- TlSmSiSe4 (space group P21/m): r2SCAN+rVV10 nearest-neighbour bond length d(Si–Se) 2.24 Å, nearest-neighbour bond length d(Sm–Se) 2.94 Å, nearest-neighbour bond length d(Tl–Se) 3.26 Å
- AgCu2PS4 (space group Pmn21), interstitial Cu: DFT-HSE06 (+1/-1) thermodynamic transition level above the valence band edge 1.79 eV, (+1/-1) thermodynamic transition level below the conduction band edge 0.64 eV
- BaCaCu (space group Cmcm): DFT-r2SCAN Ca quadrupolar coupling constant C_Q (absolute value) 1.83 MHz, highest pure quadrupole resonance frequency of calcium 0.383 MHz, main component V_zz of the EFG tensor at Cu -3.05 ×10²¹ V/m², EFG asymmetry (Cu) 0.67, Cu quadrupolar coupling constant C_Q (absolute value) 16.2 MHz, highest pure quadrupole resonance frequency of copper 8.69 MHz
- LaYCd2 (space group Fm-3m): MS-B86bl electronic density of states near the Fermi level (within about 0.2 eV) 1.222 states/eV per atom, ⟨v_F⟩ 2.597 10⁵ m/s
- NaNbN2 (space group R-3m), holes: HSE06 with spin–orbit coupling peak relaxation-time-normalized power factor at 300 K with S at least 100 μV K⁻¹ in absolute value 15 ×10¹⁰ W/(m K² s)
- hexagonal Zr₃NiIr₂Zn₃ (space group P6̄2m, hexagonal): DFT-r2SCAN Zr 4d orbital occupancy per atom 3.2, occupied Zr 4d band center relative to the Fermi level -2.64 eV, Ni 3d orbital occupancy per atom 9.0, occupied Ni 3d band center relative to the Fermi level -1.78 eV, Ir 5d orbital occupancy per atom 8.1, occupied Ir 5d band center relative to the Fermi level -3.15 eV
- tetragonal Ca₂MnPt₄Si₃ (space group P4̄m2, tetragonal): DFT-r2SCAN orbital-resolved DOS at E_F for Ca 3d (eV⁻¹ per Ca atom) 0.31, orbital-resolved DOS at E_F for Mn 3d (eV⁻¹ per Mn atom) 0.21, orbital-resolved DOS at E_F for Pt 5d (eV⁻¹ per Pt atom) 0.27, orbital-resolved DOS at E_F for Si 3p (eV⁻¹ per Si atom) 0.45
- CuIrS4 (space group P21/c): DFT-r2SCAN solar absorptance of an opaque sample 62 %, VLT (10 nm film) 44 %, hyperbolic bandwidth 0.00 eV, average interband contribution to Im(ε) in the 800–2500 nm range 9.9
- Ti3V3Sn2 (space group Pmm2): DFT-r2SCAN resistivity × MFP, worst axis 38.6 ×10⁻¹⁶ Ω m²
- tetragonal NbAs (space group I4₁md, tetragonal): PBEsol+DMFT maximum long-time d-shell magnetic moment in the paramagnetic phase 0.033 μB, largest instantaneous d-shell moment m_inst 1.732 μB, ratio of the quasiparticle effective mass to the band mass 1.092
- monoclinic CsBeCl₃ (space group C2/m, monoclinic), temperature: 300 K: r2SCAN+rVV10 frequency below which phonons contribute 50% of κ_L in 100 nm grains 30 cm⁻¹, frequency below which phonons contribute 90% of κ_L in 100 nm grains 104 cm⁻¹
- K2Cu2CrTe4 (space group C2/m): r2SCAN+rVV10 net magnetization 0.00 μ_B/atom
- ScNbB4 (space group P6/mmm): DFT-r2SCAN net magnetization 0.00 μ_B/atom
- rhombohedral ordered In₀.₇₅Al₀.₂₅P₀.₇₅Sb₀.₂₅ (space group R3m, rhombohedral): GFN1-xTB (tight binding) wavenumber of the lowest-lying optical phonon at the Brillouin zone centre (negative if imaginary) -63.40 cm⁻¹
- tetragonal Fr₂AmF₈ (space group I4/mmm, tetragonal): r2SCAN shifted to the HSE06 gap long-wavelength limit of the optical refractive index n_∞ 1.63, electronic dielectric constant 2.65, index of refraction at 589 nm 1.73, long-wavelength birefringence 0.013, optical anisotropy Δn (589 nm) 0.032, direct absorption onset at α = 1 μm⁻¹ 2.59 eV
- tetragonal Ag₉Ga₂Sn (space group P4/mmm, tetragonal), Cd on the Ag site (Cd_Ag) (site 2 of 4), 1-in-18 replacement: TM (remark: doubtful: the cell isn't fully relaxed) energy of substitution 0.06 eV
- orthorhombic BaCuP (space group Cmcm, orthorhombic): r2SCAN+rVV10 Cu quadrupolar coupling constant C_Q (absolute value) 51.8 MHz, highest pure quadrupole resonance frequency of copper 26.4 MHz, main component V_zz of the EFG tensor at P 0.63 ×10²¹ V/m², EFG asymmetry (P) 0.36
- C14H18N2Ni2O14 (space group P-1): r2SCAN+U+rVV10 net magnetization 0.00 μ_B/atom
- NiAsO3 (space group P-31m): r2SCAN+U maximum on-site magnetic moment 1.70 μB, magnetisation μ_0M 0.00 T, energetic preference for ferromagnetism over the lowest-lying alternative ordering -11 meV per magnetic atom
- monoclinic HfTi₅N₆ (space group C2/m, monoclinic): DFT-r2SCAN interband ε_2 at 0.5 eV 62, interband ε_2 at 0.75 eV 15, interband ε_2 at 1 eV 6.9, interband ε_2 at 1.25 eV 4.3, interband ε_2 at 1.5 eV 2.8, interband ε_2 at 2 eV 1.8
- rhombohedral MgIn₂HfO₆ (space group R3, rhombohedral): DFT-r2SCAN electronic dielectric constant 4.06, lattice contribution to the static dielectric constant 9.55, optical refractive index 2.02, birefringence Δn 0.060, reflectivity below the band gap 0.113, optical polarizability 14.6 Å³ per formula unit
- SmAlO₃ perovskite: vdW-DF2 bulk modulus B 169 GPa [experiment: bulk modulus = 198 GPa (orthorhombic perovskite, Brillouin scattering)]
- monoclinic Ni₃Rh₂Te₈ (space group C2/m, monoclinic): DFT-HSE06 theoretical E_g 0.00 eV
- orthorhombic BiCu₂O₂(PO₄) (space group Pnma, orthorhombic): DFT-r2SCAN average second-order on-site IFC of Bi atoms 192 N/m, average second-order on-site IFC of Cu atoms 199 N/m, average second-order on-site IFC of P atoms 945 N/m, average second-order on-site IFC of O atoms 276 N/m